Simulation summary

| crystal | symmetry | system | functional | remark | result | experiment |
|---|---|---|---|---|---|---|
| Zr2PS2 | R-3m | N dopant on a S site (N_{S}), on 1 of 14 sublattice sites | HSE06+D3(BJ) | - | density of states N(E) averaged over approximately E_F ± 0.4 eV 0.142 states/eV per atom | - |
| Sc4Ni5Al | P4/mmm | - | r²SCAN | - | ε_1 at 633 nm -0.72; imaginary relative permittivity (2nk) at 633 nm 9.2 | - |
| CsSr2PaO5 | Immm | - | r²SCAN | - | mean atoms-in-molecules (AIM) charge on Cs 0.81 e; mean atoms-in-molecules (AIM) charge on Sr 1.60 e; mean atoms-in-molecules (AIM) charge on Pa 2.86 e; mean atoms-in-molecules (AIM) charge on O -1.37 e | - |
| ScAuAl4Ge2 | R-3m | - | r²SCAN | metallic, and in good metals electrons carry most of the heat | B/G 1.76; longitudinal sound velocity v_L 5.47 km s⁻¹; transverse acoustic velocity 3.11 km s⁻¹; average speed of sound 3.46 km s⁻¹; Debye temperature (Θ_D) 387 K; κ_L,min 0.92 W/(m·K) | - |
| NdAlO3 | R-3c | - | BLYP | of the electrons alone, at long wavelengths | refractive index (RI) 2.10; birefringence 0.0304 | - |
| CaF2 | Pnma | neutral F interstitial, 48-atom cell | DD-r²SCANH | - | calculated ε(lowest unoccupied) − ε(highest occupied) 7.788 eV; total magnetization of the cell 1 μ_B; highest spin moment of any atom 0.542 μ_B | - |
| C4H4Li2O6 | P21/c | - | r²SCAN+rVV10 | - | main component V_zz of the EFG tensor at Li 0.061 ×10²¹ V/m²; Li-site field-gradient asymmetry parameter 0.67; magnitude of the Li quadrupole coupling constant 0.059 MHz; frequency of the uppermost Li NQR line 0.032 MHz | - |
| Rb2Ga2As2O | C2/m | - | r²SCAN+rVV10 | - | formation energy per atom -1.01 eV/atom | - |
| RbAg2IrBr8 | P-1 | - | HSE06 | - | calculated energy gap for one spin direction 0.31 eV | - |
| MnGa2WO8 | Cmmm | - | r²SCAN+U | - | mean atoms-in-molecules (AIM) basin volume for Mn 6.8 Å^3; mean atoms-in-molecules (AIM) basin volume for Ga 6.9 Å^3; mean atoms-in-molecules (AIM) basin volume for W 8.4 Å^3; mean atoms-in-molecules (AIM) basin volume for O 11.7 Å^3 | - |
| HfMnAs2 | P-3m1 | - | r²SCAN | - | volume-normalised absorption cross-section of a small spherical particle in water over 400–700 nm 17 μm²/μm³; volume-normalised absorption cross-section of a small spherical particle in water over 700–1350 nm 5.7 μm²/μm³ | - |
| Ti4MoN2 | I4/mmm | - | r²SCAN, harmonic | - | softest optical mode frequency at the Γ point (r2SCAN, negative for an unstable mode) 125 1/cm; maximum Γ-point phonon frequency ω_max (r²SCAN, no non-analytic term correction) 576 1/cm; DFT (r2SCAN) frequency of the lowest-lying period-doubling lattice mode (imaginary taken as negative) 53 1/cm; most negative vibrational frequency with the r2SCAN meta-GGA (0 if all frequencies are real) 0 1/cm; highest r2SCAN phonon frequency 595 1/cm; mean phonon wavenumber at the r²SCAN level 314 1/cm | - |
| C7H5CuN5O3 | P-1 | - | r²SCAN+rVV10 shifted to the HSE06 gap | - | static refractive index n(0) 1.73; high-frequency relative permittivity 3.00; index of refraction at 589 nm 1.76; optical anisotropy Δn in the long-wavelength limit 0.518; birefringence Δn at 589 nm 0.553; ν_d 35 | - |
| Y2SnSe | R-3m | - | r²SCAN+rVV10 | - | unscreened Drude ħω_p 2.68 eV; lowest of the three principal unscreened plasma energies 2.27 eV; lowest plasmon frequency 15.04 eV; solar energy absorption of an opaque layer 58 %; visible light transmittance of a 10 nm film 36 %; hyperbolic spectral bandwidth Δ(ħω) 0.00 eV | - |
| FeTeCl7 | P1 | - | r²SCAN+U+rVV10 | - | C45 0.0 GPa; C46 -0.1 GPa; C56 -0.1 GPa | - |
| ZrBeC | P6_3/mmc | - | r²SCAN | - | shear modulus of elasticity 206 GPa; modulus of elasticity 469 GPa | - |
| LaNiGa3 | I4mm | - | r²SCAN | - | calculated energy band gap 0.00 eV | - |
| Y8BiSb5 | I-4 | - | r²SCAN+rVV10 | - | volume scaling exponent of the magnetic moment 1.83; bulk modulus 67.8 GPa | - |
| Sr2ErReO6 | Fm-3m | - | r²SCAN | 4f moments left out | volume scaling exponent of the magnetic moment 0.08; bulk modulus 164 GPa | - |
| Ba2CrNbS6 | C2/m | - | r²SCAN shifted to the HSE06 gap | - | calculated absorption threshold measured from the band-gap energy 0.12 eV; E_onset (direct absorption, α = 10/μm) 1.80 eV; direct-transition absorption coefficient α(589 nm) 32 per μm; ideal PCE at 0.5 μm absorber thickness (direct transitions only) 29.6 % | - |
| BaB2Se4 | Cccm | Se vacancy (V_{Se}), Wyckoff 8k, (x, y, z) = (0.25, 0.25, 0.14), lowest defect E_f over the allowed chemical potential range | r²SCAN+rVV10 with HSE06 band edges | further charges may be stable | E_f(q = +2, E_F = E_VBM) 1.09 eV; E_f(q = +1, E_F = E_VBM) 2.11 eV; E_f(q = 0, E_F = E_VBM) 3.08 eV | - |
| CaV2O5 | Pmmn | - | HSE06 | not the ground state | calculated energy band gap 3.07 eV | - |
| Ba2MgO3(10-1) surface | C2/c | top layer BaMg, then BaO2 | r²SCAN | - | out-of-plane displacement of outer barium atoms (positive away from the slab centre) -0.36 Å; out-of-plane displacement of outer magnesium atoms (positive away from the slab centre) -0.32 Å | - |
| Bi2Te3 | Fmm2 | - | r²SCAN+rVV10 | - | pressure shift rate of the highest-frequency vibrational mode 3.2 cm-1/GPa; Gruneisen parameter of the highest phonon mode 0.60; min. Grüneisen γ (modes ≥ 50 cm-1) 0.4; B_0 26 GPa | Bi2Te3 (alpha, rhombohedral tetradymite, R-3m): bulk modulus = 32.5 GPa |